Computed values

Within HSE06, LiInO<sub>2</sub> (Pna2<sub>1</sub>, no. 33) is found to have a calculated band gap E<sub>g</sub> of 3.20 eV. As measured, LiInO2 (tetragonal, I41/amd) has a band gap of 4.0 eV (powder, UV-vis diffuse reflectance).